formula; space group; case; functional; remark; result; experimental value
manganese niobium fluoride MnNbF6; P-1; -; r2SCAN+U shifted to the HSE06 gap; -; "calculated absorption threshold measured from the band-gap energy 0.08 eV; photon energy hν at the 10 per micron onset of direct absorption 5.01 eV; direct absorption coefficient at 589 nm 0.00 per μm; theoretical maximum power conversion efficiency of a 0.5 μm thick solar cell from direct absorption 2.8 %"; -
titanium zinc silicide Ti2Zn3Si; Pmm2; -; DFT-r2SCAN; -; calculated band-gap energy 0.00 eV; -
In2S3; Cmc21; sheet, 1 layer; rVV10; -; energy of cleavage 0.36 J/m2; -
MgRhGa2 intermetallic; P21/c; -; DFT-r2SCAN; -; "rigidity modulus 52.9 GPa; elastic modulus 136 GPa; negative ratio of transverse to axial strain 0.28; ρ 6.81 g/cm^3; bulk modulus −V(∂P/∂V) 104 GPa; universal anisotropy 0.28"; -
InSbO4; P21/c; at 600 K; DFT-r2SCAN; -; "median mean free path (MFP) of heat-conducting phonons 26 nm; median group velocity of heat-carrying phonons 3.4 km s⁻¹; median lifetime of heat-carrying phonons 7.6 ps"; -
NiAl(110) on V-ended V3Si(111) (A15 structure); -; -; r2SCAN+rVV10; -; "work of separation 3.37 J/m2; min(W_sep, 2γ_metal) 3.37 J/m2; contact angle 47 degrees; metal–substrate distance 1.81 Å"; -
Ir2PdZn3 intermetallic; P4/mmm; -; BEEF-vdW; -; density of states within about 0.4 eV of the Fermi energy 0.545 states/eV per atom; -
Ti4Co3Ni intermetallic; R-3m; -; DFT-r2SCAN; -; "intraband plasma frequency 3.29 eV; rms band velocity at the Fermi level 2.97 ×10⁵ m/s; product of electrical resistivity ρ and carrier mean free path λ 14.7 ×10⁻¹⁶ Ω m²; minimum unscreened plasma frequency 3.25 eV; maximum plasma frequency 3.37 eV; figure of merit ρλ along the optimal transport axis 14.7 ×10⁻¹⁶ Ω m²"; -
CaAgAsO4; Cmcm; electrons; r2SCAN + spin-orbit coupling; -; "largest ratio of power factor to scattering time at 300 K 2.6 ×10¹⁰ W/(m K² s); largest ratio of power factor to scattering time at 600 K 7.3 ×10¹⁰ W/(m K² s); largest ratio of power factor to scattering time at 900 K 13 ×10¹⁰ W/(m K² s)"; -
C16H11Cl2CuN3O2; P-1; -; r2SCAN+rVV10 shifted to the HSE06 gap; -; "zero-frequency electronic refractive index 1.82; ε∞ 3.31; real part of the complex refractive index at 589 nm 1.87; long-wavelength refractive-index anisotropy 0.365; birefringence Δn at 589 nm 0.409; Abbe coefficient 21"; -
kesterite Ag2ZnSiSe4; -; -; DFT-r2SCAN; signs depend on the cell's orientation; "piezo constant e14 0.33 C m⁻²; piezo constant e15 -0.02 C m⁻²; piezo constant e31 -0.04 C m⁻²; piezo constant e36 0.06 C m⁻²"; -
Mg3Ga2Sn intermetallic; P4/mmm; -; DFT-r2SCAN; -; "width of the hyperbolic region 0.00 eV; ⟨ε2^inter⟩ (800–2500 nm) 25"; -
RbSrAsCl6; P312; -; r2SCAN+rVV10; -; "E_hull 102 meV per atom; cohesive energy 3.34 eV per atom; ρ 2.61 g/cm^3"; -
NaAl(CO3)(OH)2; Imma; -; DFT-r2SCAN; -; volume per atom 9.7 Å³ per atom; volume 9.84 Å³/atom (diffraction)
Sr2ZnGe2OS6; P-421m; electrons; HSE06 + spin-orbit coupling; -; "peak τ-scaled power factor σS²/τ at 300 K under the constraint abs(S) ≥ 100 μV K⁻¹ 2.2 ×10¹⁰ W/(m K² s); peak τ-scaled power factor σS²/τ at 600 K under the constraint abs(S) ≥ 100 μV K⁻¹ 11 ×10¹⁰ W/(m K² s)"; -
Sc2CoZn intermetallic; Cmcm; -; DFT-r2SCAN; metallic, and in good metals electrons carry most of the heat; "ratio of bulk to shear moduli (K/G) 1.61; longitudinal sound velocity vL 5.55 km s⁻¹; transverse wave speed cT 3.24 km s⁻¹; mean acoustic wave velocity 3.59 km s⁻¹; Debye temperature 415 K; minimum lattice thermal conductivity 1.0 W/mK"; -
CsRbMnCl4; P21/m; -; r2SCAN+U+rVV10; -; average manganese spin moment with its induced spin polarisation included 5 μ_B; -
Fe5Pb intermetallic; P-3m1; -; optB88-vdW; -; magnetization M 1.93 μB per atom; -
Pt2SeS3; C2/m; electrons in the conduction band; r2SCAN + spin-orbit coupling; The undoped crystal's own electrons and holes change the coefficient by 10 μV/K or more up to 10¹⁸ per cm³ at 900 K, and the second set's often at heavier doping and lower temperature too. Those values hang on the gap, and on giving electrons and holes the same relaxation time. r2SCAN usually makes a gap too narrow. HSE06 gives these bands a gap of 1.45 eV; "Seebeck coefficient at 900 K and a carrier concentration of 1e+18 cm⁻³ -475 μV K⁻¹; Seebeck coefficient at 900 K and a carrier concentration of 1e+19 cm⁻³ -524 μV K⁻¹; Seebeck coefficient at 900 K and a carrier concentration of 1e+20 cm⁻³ -335 μV K⁻¹; Seebeck coefficient at 900 K and a carrier concentration of 1e+21 cm⁻³ -151 μV K⁻¹"; -
Ta4Ag7Al29 intermetallic; P4/mmm; -; DFT-r2SCAN; -; volume per atom 16.2 Å³ per atom; -
Rh5Zn intermetallic; P4/mmm; -; DFT-r2SCAN; -; "mean Rh Bader volume 14.2 Å3; mean Zn Bader volume 10.9 Å3"; -
Ca2NF; Fd-3m; -; DFT-r2SCAN; -; "highest phonon frequency ω_max 568 1/cm; highest LO phonon frequency at Γ 568 1/cm; first moment of the normalized phonon density of states 259 1/cm; Debye temp. (from avg. phonon frequency) 497 K; max. phononic bandgap width 0 1/cm; ZPE 48.2 meV per atom"; -
strontium lead selenide SrPb5Se6; C2/m; -; r2SCAN+rVV10; -; "mean Bader effective charge QB of Sr 1.49 e; mean Bader effective charge QB of Pb 0.95 e; mean Bader effective charge QB of Se -1.04 e"; -
rubidium yttrium oxide RbYO2; R-3m; O-site N (N_O); DFT-HSE06; -; "(2+/+) double donor level above the valence band 1.01 eV; (2+/+) double donor level below the conduction band 4.15 eV; (+/0) donor level above the valence band 1.40 eV; (+/0) donor level below the conduction band 3.76 eV"; -
silver bismuth chromium oxide AgBiCr2O8; I-4; interstitial Cr (Cr_i); r2SCAN with HSE06 band edges; "further charges may be stable; By its imaginary polar vibration the perfect crystal would distort at 0 K, and these numbers are for the undistorted form"; "(6+/5+) transition level below the conduction band 2.47 eV; (5+/2+) transition level above the valence band 1.37 eV; (5+/2+) transition level below the conduction band 1.17 eV; (2+/+) double donor level above the valence band 1.73 eV"; -
zinc selenide ZnSe; -; vacancy-In pair (Va_Se–In_Zn); DFT-HSE06; -; "association energy (positive means attraction) for (In_Zn–Va_Se)³⁺ from In_Zn⁺ + Va_Se²⁺ -1.16 eV; association energy (positive means attraction) for (In_Zn–Va_Se)⁺ from In_Zn⁺ + Va_Se⁰ 1.04 eV; association energy (positive means attraction) for (In_Zn–Va_Se)⁻ from In_Zn⁺ + Va_Se⁰ + 2 e⁻ 1.80 eV"; -
AuRhSe4; P2/m; -; DFT-r2SCAN; -; "L* (CIELAB colour) 76; CIE 1976 a* coordinate -1; CIE 1976 b* coordinate 2; C* 2"; -
Cu2TeS3; Cc; -; DFT-r2SCAN; signs depend on the cell's orientation; "frequency-doubling coefficient d11 179 pm/V; frequency-doubling coefficient d12 -69.9 pm/V; frequency-doubling coefficient d32 -46.3 pm/V; frequency-doubling coefficient d31 38.3 pm/V; frequency-doubling coefficient d13 36.9 pm/V; frequency-doubling coefficient d33 -0.99 pm/V"; -
Li4RhPdTl2 intermetallic; P-4m2; -; DFT-r2SCAN; -; "intraband plasma frequency 5.54 eV; rms band velocity at the Fermi level 6.93 ×10⁵ m/s; product of electrical resistivity ρ and carrier mean free path λ 11.8 ×10⁻¹⁶ Ω m²; minimum unscreened plasma frequency 5.12 eV; maximum plasma frequency 5.73 eV; figure of merit ρλ along the optimal transport axis 11.0 ×10⁻¹⁶ Ω m²"; -
V4WRh5 intermetallic; Pmmm; -; DFT-r2SCAN; -; magnetization M 0.00 μB per atom; -
Ta3SeCl7; P3m1; -; r2SCAN+rVV10; -; energy separation between the two highest valence bands 0.04 eV; -
K2NiF4-type Ba2ZrS4; -; Zr-site Nb (Nb_Zr); r2SCAN+rVV10 with HSE06 band edges; "further charges may be stable; The perfect crystal gains by a distortion that a defect or a carrier set off in another calculation, so it is probably unstable at 0 K, and these numbers are for the undistorted form"; "number of unpaired electrons (q = +1) 0.00; number of unpaired electrons (q = 0) 1"; -